Simulation summary

BaZn<sub>2</sub>As<sub>2</sub> in Fddd / r2SCAN+rVV10 / phonon free energy at 50 K: 23 meV/atom / phonon free energy at 100 K: 17 meV/atom / phonon free energy at 200 K: -8 meV/atom / phonon free energy at 298 K: -44 meV/atom / phonon free energy at 600 K: -199 meV/atom / phonon free energy at 1000 K: -465 meV/atom
InTeS in P2<sub>1</sub>/c, hole carriers / r2SCAN + spin-orbit coupling (remark: The undoped crystal's own electrons and holes change the coefficient by 10 μV/K or more up to 10¹⁹ per cm³ at 300 K, up to 10²⁰ at 600 K and up to 10²⁰ at 900 K, and the second set's often at heavier doping and lower temperature too. Those values hang on the gap, and on giving electrons and holes the same relaxation time. r2SCAN usually makes a gap too narrow. HSE06 gives these bands a gap of 0.46 eV) / Seebeck coefficient α for a doping density of 1e+18/cm³ at 600 K: 38 μV/K / Seebeck coefficient α for a doping density of 1e+19/cm³ at 600 K: 85 μV/K / Seebeck coefficient α for a doping density of 1e+20/cm³ at 600 K: 240 μV/K / Seebeck coefficient α for a doping density of 1e+21/cm³ at 600 K: 90 μV/K
Rb<sub>2</sub>Pu<sub>2</sub>HfSe<sub>6</sub> in C2/m / r2SCAN+rVV10 / hole effective mass along the a axis: 0.29 m_0 / b-axis hole effective mass: 0.98 m_0 / effective hole mass along the ab-plane normal: 27 m_0
titanium trialuminide (TiAl<sub>3</sub>) in Pmmm / DFT-LDA / lowest zone-center optical phonon frequency (negative if imaginary): 104.1 cm-1
P63/mmc PtSn(10-11) on F-43m GaSb(100) / r2SCAN+rVV10 with HSE06 band edges (remark: this method failed a lab check: a barrier's change between two metals on one substrate) / n-type Schottky barrier: 0.341 eV / p-type Schottky barrier: 0.273 eV
In<sub>2</sub>SiTe<sub>6</sub> in C2/c / r2SCAN+rVV10 / B/G: 1.56 / longitudinal sound velocity: 2.46 km s⁻¹ / v<sub>t</sub>: 1.44 km s⁻¹ / v<sub>m</sub>: 1.60 km s⁻¹ / Debye temperature (Θ<sub>D</sub>): 142 K / lower limit of lattice thermal conductivity: 0.27 W/(m K)
Ag2PdIrF8 in P-1 / r2SCAN meta-GGA / average Bader volume of Ag: 19.0 Å³ / average Bader volume of Pd: 19.2 Å³ / average Bader volume of Ir: 12.2 Å³ / average Bader volume of F: 13.4 Å³
Sr<sub>3</sub>Ga<sub>2</sub>O<sub>6</sub> in I4/mmm / LAK / m<sub>e</sub>*: 0.40 m_0
a-Sn<sub>0.73</sub>Zn<sub>0.2</sub>W<sub>0.07</sub>O<sub>1.87</sub> / r2SCAN+rVV10 (remark: a learned potential made the glass) / volumetric mass density: 6.486 g cm⁻³ / Young's modulus (Y): 114.662 GPa / mean cationic coordination number ⟨CN⟩: 5.557 / average bond distance: 2.044 angstrom / formation energy per atom: -1.766 eV atom⁻¹
Ti<sub>2</sub>NbAl<sub>3</sub> in Cmmm / r2SCAN meta-GGA / real part ε<sub>1</sub> of the complex permittivity for 633 nm light: 0.28 / imaginary permittivity ε″ at 633 nm: 17
MnVO<sub>3</sub> in P-1 / r2SCAN+U / nearest-neighbour bond length d(V–O): 1.79 angstrom / nearest-neighbour bond length d(Mn–O): 2.06 angstrom
a-Si<sub>0.85</sub>P<sub>0.15</sub>O<sub>2.08</sub> / r2SCAN+rVV10 (remark: a learned potential made the glass; the cells have voids) / harmonic specific heat at 100 K: 0.260 kJ/(kg K) / harmonic specific heat at 150 K: 0.408 kJ/(kg K) / harmonic specific heat at 200 K: 0.533 kJ/(kg K) / harmonic specific heat at 250 K: 0.640 kJ/(kg K) / harmonic specific heat at room temperature: 0.730 kJ/(kg K) / harmonic specific heat at 400 K: 0.869 kJ/(kg K)
Ca<sub>2</sub>ZnNSb in P2<sub>1</sub>/m / SevenNet-0 (machine-learned potential) / lowest zone-center optical phonon frequency (negative if imaginary): 32.64 cm-1
Ag<sub>2</sub>TiSnS<sub>4</sub> in Pmn2<sub>1</sub> / r2SCAN meta-GGA / ΔE<sub>hull</sub>: 68 meV/atom / cohesive energy E<sub>c</sub>: 3.87 eV atom⁻¹ / ρ<sub>calc</sub>: 4.43 g cm⁻³ / energy of formation including the spin-orbit interaction: -0.675 eV atom⁻¹
Fe<sub>6</sub>Pd<sub>12</sub>Cu in R-3 / r2SCAN meta-GGA / plasma energy: 5.00 eV / rms band velocity at the Fermi level: 4.83 ×10⁵ m/s / ρλ: 13.9 ×10⁻¹⁶ Ω m² / minimum plasma frequency: 4.93 eV / maximum plasma frequency: 5.15 eV / resistivity × MFP along the best axis: 13.6 ×10⁻¹⁶ Ω m²
Mg<sub>30</sub>CoAlO<sub>32</sub> in P4/mmm / HSE06 hybrid DFT / maximum magnitude of the atomic-sphere moment μ(Co): 1.85 μ_B
Cu2CdSiSe4 in I-42m, (103) surface, ending in Cu over Se and, on the other side, ending in Se over Si / r2SCAN meta-GGA / average surface energy of the two slab faces: 0.44 J m⁻² / average of the principal surface stresses (mean of both faces, tension positive): 0.3 N/m
C<sub>22</sub>H<sub>26</sub>CdN<sub>8</sub>O<sub>6</sub> in P-1 / r2SCAN+rVV10 / stiffness coefficient c<sub>11</sub>: 30.8 GPa / stiffness coefficient c<sub>12</sub>: 13.2 GPa / stiffness coefficient c<sub>13</sub>: 9.0 GPa / stiffness coefficient c<sub>22</sub>: 25.1 GPa / stiffness coefficient c<sub>23</sub>: 14.4 GPa / stiffness coefficient c<sub>33</sub>: 31.5 GPa
alpha-cristobalite silica / DFT (PBEsol) / G<sub>Hill</sub>: 39.77 GPa / Young's modulus (Voigt–Reuss–Hill average): 61.54 GPa / elastic stiffness c11: 52.45 GPa / elastic stiffness c12: 3.13 GPa / elastic stiffness c13: -6.96 GPa / elastic stiffness c33: 45.42 GPa [measured: shear modulus 39.1 GPa (α-cristobalite, 298 K, Voigt-Reuss-Hill average), Young's modulus 65.17 GPa (α-cristobalite, 298 K, isotropic aggregate average from single-crystal elastic constants), C11 59.4 GPa (single crystal, Brillouin scattering), C12 3.8 GPa (Brillouin scattering), C13 -4.4 GPa (Brillouin scattering), C33 42.4 GPa (Brillouin scattering)]
Ra<sub>5</sub>Al<sub>5</sub>Pb in P-6m2 / r2SCAN meta-GGA / mean net atomic charge of Ra from Bader analysis: 1.08 e / mean net atomic charge of Al from Bader analysis: -0.66 e / mean net atomic charge of Pb from Bader analysis: -2.11 e
copper metasilicate (CuSiO<sub>3</sub>) in Pmma, neutral vacancy on the O sublattice (V<sub>O</sub>), site 4j at 0.09 0.5 0.22, O-rich / r2SCAN+rVV10 / unrelaxed defect formation energy: 5.32 eV / change in total magnetic moment: 0.0 μ_B
HfZrCN in P3m1, P substituting for C (P<sub>C</sub>) (site 1 of 3), 8.33% P / HSE06 hybrid DFT / N(E) within ~0.4 eV of E<sub>F</sub>: 0.215 states/eV per atom
SiB3 in Imma / HSE06 hybrid DFT / volume: 10.1 Å3/atom
Sr2PdPtN2 in Pmmm / r2SCAN meta-GGA / nearest-neighbour bond length d(Pt–N): 1.90 angstrom / nearest-neighbour bond length d(Pd–N): 1.95 angstrom / nearest-neighbour bond length d(Sr–N): 2.66 angstrom
Ga<sub>2</sub>Al<sub>2</sub>NAs<sub>3</sub> in P-4m2, on the lattice of In2Al2NAs3 / DFT (PBEsol) / computed E<sub>gap</sub>: 0.00 eV
In<sub>2</sub>B<sub>3</sub>P<sub>2</sub>Sb<sub>3</sub> in Imm2 / r2SCAN meta-GGA / ρ<sub>calc</sub>: 5.213 g cm⁻³ / mean nearest-neighbour distance: 2.280 angstrom / cell parameter a: 3.524 angstrom / lattice constant b: 3.549 angstrom / c: 35.12 angstrom / mean distance d<sub>avg</sub> of the 2 nearest atoms from the P site: 2.030 angstrom
tungsten diarsenide (WAs<sub>2</sub>) in C2/m, +1% biaxial strain in the (001) plane, other dimensions held / r2SCAN meta-GGA / mean nearest-neighbour distance: 2.561 angstrom / minimum first-shell distance around As: 2.460 angstrom / longest As bond length in the first coordination shell: 2.990 angstrom
InTiN2 in R-3m / DFT (PBEsol) / ρ<sub>calc</sub>: 7.15 g cm⁻³ / energy relative to competing phases: 376 meV/atom / DOS(E<sub>F</sub>): 0.52 per eV per atom
MoMn<sub>2</sub> in Fd-3m / r2SCAN meta-GGA / net spin moment: 0.00 μB per atom
RbCu2VS4 in Ama2, Si on V's site / r2SCAN with HSE06 band edges (remark: further charges may be stable) / number of unpaired electrons (q = 0): 1 / number of unpaired electrons (q = -1): 0.00
Y<sub>2</sub>Pd<sub>5</sub>Ge<sub>2</sub> in P4/mmm / r2SCAN meta-GGA / shear elastic modulus: 47.6 GPa / Young's modulus (Y): 127 GPa / transverse contraction ratio: 0.34 / ρ<sub>calc</sub>: 8.92 g cm⁻³ / inverse volume compressibility: 130 GPa / A^U: 0.33
ScFe<sub>6</sub>Sn<sub>6</sub> in P6/mmm / r2SCAN meta-GGA / DOS at the Fermi level: 0.45 per eV per atom